| compound | symmetry | theory | Ce³⁺ emission bandwidth at 300 K (each of the two bands) [meV] |
|---|---|---|---|
| vaterite-type YBO3 | C2/c | a calculation of Ce³⁺'s light (PBEsol ΔSCF and a learned potential's force constants) | 171 |